First-principles data

formula, space group, case, method, volume [A^3/atom], measured
Si₂H₂S₃, "P-42₁c, #114", -, r2SCAN+rVV10, 18.3, -
ordered W₀.₅Mo₀.₅Te₂, "P-6m2, #187", -, r2SCAN+rVV10, 25.9, -
C₂₄H₁₂Cl₄N₄O₂S₈, "P-1, #2", -, r2SCAN+rVV10, 12.6, "volume = 13.26 Å³/atom (293 K, diffraction)"
La₄FeCuCo₂Ge₈, "Cm, #8", under biaxial strain of -3% in the (001) plane, DFT (r2SCAN), 18.8, -
Sc₃Se₄, "R-3m, #166", -, r2SCAN+rVV10, 23.1, -
CaSnSe2, P4/mmm, -, SevenNet-l3i5 (machine-learned potential), 27.3, -
TiPtSi, "Pnma, #62", -, optPBE-vdW, 15.2, -
BaZrO₃, "R-3c, #167", -, DFT (r2SCAN), 14.9, BaZrO3 (Pm-3m): volume = 14.73 Å³/atom (diffraction)